Calculated properties

## orthorhombic V12CrGe3 (#47)
r2SCAN with spin–orbit coupling results
magnetic anisotropy energy density: 0.012 MJ/m³
magnetic anisotropy energy (MAE): 0.016 meV per magnetic atom
net spin magnetization: 0.06 T

## hexagonal PtAg3 (#194), starting from the P63/mmc structure
SOGGA results
E_form: 0.21 eV/atom

## monoclinic RbBS3 (#14), F_S center, at (0.06, 0.7, 0.87), Wyckoff 4e, for the growth condition that minimizes the defect's E_f
r2SCAN with HSE06 band edges results
remark: further charges may be stable
defect formation energy at mid-gap: 1.13 eV

## cubic Te (tellurium) (#221)
r2SCAN+rVV10 results
Fermi-level DOS projected onto Te 5s orbitals (per eV per Te atom): 0.029
Fermi-level DOS projected onto Te 5p orbitals (per eV per Te atom): 0.50

## triclinic CsVPS5 (#2)
r2SCAN+rVV10 results
me*[100]: 1.5 m_e
electron effective mass along a direction 15° from [011]: 40 m_e

## monoclinic BaGeP2S8 (#12)
HISS+SOC results
remark: doubtful
theoretical energy gap: 0.66 eV

## monoclinic CsNbO3 (cesium niobate) (#14)
DFT-r2SCAN results
V/N: 19.0 Å³/atom
expt.: volume 18.67 Å³/atom (diffraction)

## tetragonal La2TiPd3As4 (#115)
DFT-r2SCAN results
size of the Ti NMR quadrupolar coupling CQ: 9.12 MHz
highest zero-field quadrupole resonance frequency of the Ti nuclei: 1.95 MHz

## Zr3SnC2 MAX phase
DFT-r2SCAN results
G: 108 GPa
Young's modulus (Y): 263 GPa
Poisson's ratio: 0.22
mass per unit volume: 7.02 g/cm^3
bulk modulus under hydrostatic loading: 158 GPa
universal anisotropy: 0.01

## Nb2NiSi2 (Immm), (121) surface, no spin
DFT-r2SCAN results
work function Φ: 4.44 eV

## rhombohedral MgZnTi2O6 (#146)
DFT-r2SCAN results
max. thickness-shear k²: 0.6 %
largest thin-film piezoelectric coefficient e31,f: 0.39 C/m²
largest piezoelectric energy harvesting (PEH) figure of merit: 0.75 GPa

## Al8SbAs7 (F-43m), Sb vacancy, in the growth that favours it most
r2SCAN with HSE06 band edges results
remark: further charges may be stable
formation energy E_f of the defect with charge -3 for a Fermi level at the top of the valence band: 7.95 eV

## BaZrO3(110)/Rb2Te(110)
r2SCAN+rVV10 results
work of separation per unit area: 0.778 J/m²
minimum atom–atom distance between film and substrate: 2.88 Å
interface dipole: 0.627 eV

## W(111)–1L WSi2N4 interface
r2SCAN+rVV10 with HSE06 band edges results
remark: this method failed a lab check: a barrier's change between two contacts, against spectra
electron Schottky barrier: 0.444 eV
hole Schottky barrier: 2.25 eV

## tetragonal strontium titanate, N_i diffusion, q = -1
RPA+ on r2SCAN's orbitals results
remark: this method missed its lab check
ΔEm for three-dimensional migration: 1.15 eV

## trigonal BaB12H12 (barium dodecahydro-closo-dodecaborate) (#159)
DFT-r2SCAN results
high-frequency dielectric constant: 2.82
ionic dielectric constant: 1.47
index of refraction (n): 1.68
optical birefringence: 0.007
reflectivity below the band gap: 0.064
electronic contribution to the polarizability: 24.4 Å³ per formula unit

## tetragonal Ni4Pd11In (#139)
DFT-r2SCAN results
maximum local moment m_max: 1.09 μB
μ0M: 0.32 T
abs(P(EF)): 59 %
energy advantage of parallel spin alignment over the best alternative arrangement: 10 meV per magnetic atom

## orthorhombic PbCdUO6 (#65)
DFT-r2SCAN results
V/N: 14.3 Å³/atom

## LiCdI3 (C2/m), sheet, 2 layers
r2SCAN+D3(BJ) results
cleaving energy: 0.19 J/m²

## orthorhombic Rb4Mg3H10 (#64), Al_Mg center, 4a position, fractional coordinates 0, 0, 0, equilibrated with the crystal's decomposition phases
r2SCAN with HSE06 band edges results
remark: further charges may be stable
formation energy E_f of the defect with charge +1 for a Fermi level at the top of the valence band: -2.29 eV
formation energy E_f of the defect with charge -1 for a Fermi level at the top of the valence band: 6.26 eV

## tetragonal Ca2AsH (#129), (100)-oriented surface, thickness t = 4.4 Å
SCAN+rVV10 results
surface IP: 3.76 eV

## orthorhombic Sr4NiSn8 (#25)
DFT-r2SCAN results
density of states at the Fermi level: 0.54 per eV per atom

## trigonal Sr3Sc2IrO9 (#164)
DFT-r2SCAN results
largest local spin moment inside an integration sphere: 1.12 μB

## orthorhombic La2Cu3Ga (#25)
DFT-r2SCAN results
E_form: -0.33 eV/atom

## orthorhombic CsCuO (#63), holes
HSE06 with spin–orbit coupling results
thermopower at 900 K for a doping level of 1e+18 cm⁻³: 731 μV/K
thermopower at 900 K for a doping level of 1e+19 cm⁻³: 533 μV/K
thermopower at 900 K for a doping level of 1e+20 cm⁻³: 336 μV/K
thermopower at 900 K for a doping level of 1e+21 cm⁻³: 145 μV/K

## rhombohedral Zn (zinc) (#166)
PET-OMAD-S (machine-learned potential) results
V/N: 14.2 Å³/atom
expt.: Zn (P63/mmc): volume 15.21 Å³/atom (diffraction)

## Ti2InN MAX phase
WC results
density of states within about 0.2 eV of the Fermi energy: 0.554 states/eV per atom

## orthorhombic CaB3O5(OH) (#33), (010)-oriented surface, terminated by OH over O
DFT-r2SCAN results
energy of filled surface states above the top of the valence band: 1.15 eV
surface LUMO depth below the bulk conduction band minimum: 0.33 eV
half the trace of the surface stress tensor (tensile positive): 0.0 N/m

## triclinic MnPd15Se31I (#1)
r2SCAN+rVV10 results
remark: the magnetic order is undecided
net magnetic moment μ: 0.09 μ_B/atom

## KHf2(PO4)3 (R-3c)
DFT-r2SCAN results
minimum P–O interatomic distance: 1.53 Å
minimum Hf–O interatomic distance: 2.05 Å
minimum K–O interatomic distance: 2.81 Å

## orthorhombic HfMoZrCN2 (#63)
r2SCAN+SOC results
E_form: -1.10 eV/atom

## rhombohedral Cd4HgSSe4 (#160)
DD-r2SCANH results
theoretical lowest direct bandgap: 1.151 eV